Formula, Space group, System, Method, Result, lab value
ZrCu3Si2, P4/nmm, -, r²SCAN, mass density 6.62 g/cm3; energy relative to the most stable decomposition products 95 meV atom⁻¹; cohesive energy (E_coh) 4.79 eV atom⁻¹; density of states at the Fermi energy 0.31 per eV per atom, -
HfSn2, P6222, -, r²SCAN, average volume per atom 22.3 A^3/atom, -
orthorhombic tin dichloride, Pnma, -, "r2SCAN, of the electrons alone", real part of the refractive index 2.084; Δn 0.256, -
Br6 Ca2 Pb4 Se3, P-3m1, -, r2SCAN+rVV10, mass density 5.70 g/cm3; energy relative to the most stable decomposition products 14 meV atom⁻¹; cohesive energy (E_coh) 3.64 eV atom⁻¹, -
As2 Ni4 Y1, P4_2/mnm, "double counting: fixed, kelvin: 600", "PBEsol+DMFT at 600 K with a fixed double counting, paramagnetic", "paramagnetic DMFT band gap 0.0 eV; m*/m_band (DMFT) 1.4; Sommerfeld coefficient γ per formula unit from DMFT 15.1 mJ/(mol K²); max. long-lived local moment m_z (DMFT, PM phase) 0.1 Bohr magnetons; largest DMFT instantaneous on-site magnetic moment (z component) 1.00 Bohr magnetons", -
tantalum monophosphide, P6_3/mmc, -, r²SCAN, basal-plane ρ_e-ph at 300 K 35.95 micro-ohm cm; phonon-limited resistivity along the c axis at 300 K 30.47 micro-ohm cm; electronic mean free path ℓ at 300 K 6.572 nm, "TaP (I41md): resistivity 77.98 μΩ cm (single crystal, in the basal plane, 300 K, dc transport in a PPMS)"
I6 Pb1 Sn1, R3, "atomically thin sheet, 2 layers", HSE06@PBE, surface ionization energy 6.61 eV, -
H3 Li2 Na1 Pt1, P4/mmm, -, "PBEsol, from the Fermi surface", average plasma frequency 3.40 eV, -
indium(II) sulfide, I4/mmm, -, HSE06, theoretical band-gap energy 0.62 eV, "InS (orthorhombic, Pnnm): band gap 1.9 eV"
tantalum(IV) selenide, P6_3/mmc, "atomically thin sheet, 2 layers", PBE+D3(BJ), energy of cleavage 0.57 J/m^2, -
(C12H8Cl)Cl, P21, -, r2SCAN+D4, formation enthalpy 0.05 eV atom⁻¹, -
Mg1 Rh1 Si1, Pnma, -, r²SCAN, average volume per atom 15.3 A^3/atom, -